formula & symmetry & case & experiment & functional & volume [Å³/atom] \\
\hline
2H-ZnS & - & +3% isotropic strain within the (0001) plane & unstrained ZnS (P63mc): volume = 19.81 Å³/atom (diffraction) & PET-OMat-S+D3(BJ) (machine-learned potential) & 20 \\
orthorhombic ThO(CO$_{3}$) & Pmm2 & - & - & r2SCAN+rVV10 & 16 \\
zinc-blende GaN & - & uniaxial strain ε = +1.5% along [111] & unstrained GaN (P63mc): volume = 11.52 Å³/atom (diffraction) & PBE & 12 \\
tetragonal CaC$_{2}$ & - & uniaxial strain ε = +3% along [110] & unstrained CaC2 (P-1): volume = 16.32 Å³/atom (diffraction) & PBEsol+D3 & 16 \\
rhombohedral RbYbSe$_{2}$ & R$\bar{3}$m & - & - & r2SCAN+rVV10 & 30 \\
tetragonal Sr$_{2}$CaBN$_{3}$ & P4/mmm & - & - & r2SCAN & 17 \\
monoclinic IrGaGe & Cm & - & - & r2SCAN & 17 \\
tetragonal CsFeI$_{4}$ & I$\bar{4}$ & - & CsFeI4 (P21/c): volume = 43.56 Å³/atom (diffraction) & r2SCAN & 46 \\
rock-salt AgBr & - & under an applied pressure of 2 GPa & AgBr (Fm-3m) at ambient pressure: volume = 24.07 Å³/atom (diffraction) & PBE+D3(BJ) & 23 \\
hexagonal NaBaHg$_{2}$Sn$_{2}$ & P$\bar{6}$m2 & - & - & PBE & 30 \\
L12 LaSn$_{3}$ & Pm$\bar{3}$m & - & volume = 27.34 Å³/atom (diffraction) & PBEsol & 27 \\
tetragonal ordered W$_{0.75}$Mo$_{0.25}$ & P4$_{2}$/mmc & - & - & MACE-MPA-0 (machine-learned potential) & 16 \\
orthorhombic Na$_{4}$CuAuAs$_{2}$ & Pmma & - & - & r2SCAN+rVV10 & 21 \\
CuAu-ordered In$_{0.5}$Ga$_{0.5}$P & - & -2% isotropic strain within the (001) plane & - & MACE-MPA-0 (machine-learned potential) & 23 \\
cubic CaScFeH$_{6}$ & F$\bar{4}$3m & - & - & r2SCAN & 8 \\
monoclinic PmTaO$_{4}$ & P2/c & - & - & r2SCAN & 13 \\
hexagonal close-packed Lu & - & - & volume = 29.50 Å³/atom (diffraction) & PBEsol & 27 \\
monoclinic Pb$_{2}$ZnF$_{6}$ & P2$_{1}$/c & - & - & HSE06 & 15 \\
rock-salt HfC & Fm-3m & no spin & - & r2SCAN & 12 \\
orthorhombic K$_{2}$Tl$_{2}$Bi & Cmce & - & - & PBE & 44 \\
hexagonal AlB & P6$_{3}$/mmc & - & - & r2SCAN & 11 \\
Ag & Im-3m & - & Ag (Fm-3m): volume = 17.06 Å³/atom (diffraction) & PBE & 18 \\
trigonal Cs$_{5}$Y$_{3}$Cr$_{2}$S$_{10}$ & P$\bar{3}$m1 & - & - & r2SCAN+rVV10 & 26 \\
Na5Ag2Cl7 & I4/mmm & - & - & r2SCAN+rVV10 & 21 \\